DFT results

formula  space group  case  experimental value  method  result
NiAs-type SnPt  P63/mmc  -  heat capacity 50.2 J/(mol K) (298.15 K)  DFT-PBEsol  minimum optical phonon frequency ω_min at the Γ point (imaginary modes negative) 76.81 1/cm; average linear CTE at room temperature 9.398 ppm/°C; linear thermal expansion coefficient perpendicular to the c axis at room temperature 10.40 ppm/°C; linear thermal expansion coefficient parallel to the c axis at room temperature 7.387 ppm/°C; macroscopic Grüneisen parameter at room temperature 2.030; constant-pressure heat capacity (Cp) at room temperature 49.76 J/(mol K)
osmium disulfide (OsS2)  Pnnm  -  OsS2 (Pa-3): heat capacity 14.861 cal/(mol K) (298 K), standard entropy 13 cal/(mol K) (298 K)  DFT-PBEsol  minimum optical phonon frequency ω_min at the Γ point (imaginary modes negative) 129.4 1/cm; average linear CTE at room temperature 5.772 ppm/°C; macroscopic Grüneisen parameter at room temperature 1.451; constant-pressure heat capacity (Cp) at room temperature 62.67 J/(mol K); third-law entropy at 298.15 K 61.50 J/(mol K)
InRhLi2  F-43m  -  -  PET-OMAD-S (machine-learned potential)  minimum optical phonon frequency ω_min at the Γ point (imaginary modes negative) 164.1 1/cm; average linear CTE at room temperature 14.52 ppm/°C; macroscopic Grüneisen parameter at room temperature 1.403; constant-pressure heat capacity (Cp) at room temperature 90.36 J/(mol K); third-law entropy at 298.15 K 116.48 J/(mol K)
cubic magnesium germanide (Mg2Ge)  -  at p = 1.5 GPa  Mg2Ge (Fm-3m) at ambient pressure: linear thermal expansion coefficient 15 10⁻⁶/K (300 K), Grüneisen parameter 1.38 (high-temperature value, thermal expansion), heat capacity 16.62 cal/(mol K) (298 K), standard entropy 20.67 cal/(mol K) (298 K)  DFT-PBEsol  minimum optical phonon frequency ω_min at the Γ point (imaginary modes negative) 226.3 1/cm; average linear CTE at room temperature 13.80 ppm/°C; macroscopic Grüneisen parameter at room temperature 1.333; constant-pressure heat capacity (Cp) at room temperature 70.11 J/(mol K); third-law entropy at 298.15 K 86.67 J/(mol K)
alpha-titanium (Ti)  -  at p = 10 GPa  Ti (P63/mmc) at ambient pressure: Grüneisen parameter 1.25, standard entropy 30.7 J/(mol K) (298.15 K, evaluated compilation); Ti (hcp, P63/mmc) at ambient pressure: linear thermal expansion coefficient 8.4 10⁻⁶/K (293 to 313 K); Ti (α, P63/mmc) at ambient pressure: heat capacity 24.8 J/(mol K) (293 K)  DFT-PBEsol  minimum optical phonon frequency ω_min at the Γ point (imaginary modes negative) 119.7 1/cm; average linear CTE at room temperature 4.694 ppm/°C; macroscopic Grüneisen parameter at room temperature 0.843; constant-pressure heat capacity (Cp) at room temperature 23.85 J/(mol K); third-law entropy at 298.15 K 30.00 J/(mol K)
Mo3Ta  Cmmm  -  -  PET-OMAD-S (machine-learned potential)  minimum optical phonon frequency ω_min at the Γ point (imaginary modes negative) 96.40 1/cm; average linear CTE at room temperature 5.340 ppm/°C; macroscopic Grüneisen parameter at room temperature 1.561; constant-pressure heat capacity (Cp) at room temperature 94.36 J/(mol K); third-law entropy at 298.15 K 123.00 J/(mol K)
CdZnS2  P3m1  -  -  DFT-PBEsol  minimum optical phonon frequency ω_min at the Γ point (imaginary modes negative) 54.04 1/cm; average linear CTE at room temperature 5.340 ppm/°C; linear thermal expansion coefficient perpendicular to the c axis at room temperature 6.480 ppm/°C; linear thermal expansion coefficient parallel to the c axis at room temperature 3.059 ppm/°C; macroscopic Grüneisen parameter at room temperature 0.617; constant-pressure heat capacity (Cp) at room temperature 91.84 J/(mol K)
AlInN2  P3m1  -  -  DFT-PBEsol  minimum optical phonon frequency ω_min at the Γ point (imaginary modes negative) 142.6 1/cm; average linear CTE at room temperature 3.668 ppm/°C; linear thermal expansion coefficient perpendicular to the c axis at room temperature 4.333 ppm/°C; linear thermal expansion coefficient parallel to the c axis at room temperature 2.337 ppm/°C; macroscopic Grüneisen parameter at room temperature 0.774; constant-pressure heat capacity (Cp) at room temperature 71.44 J/(mol K)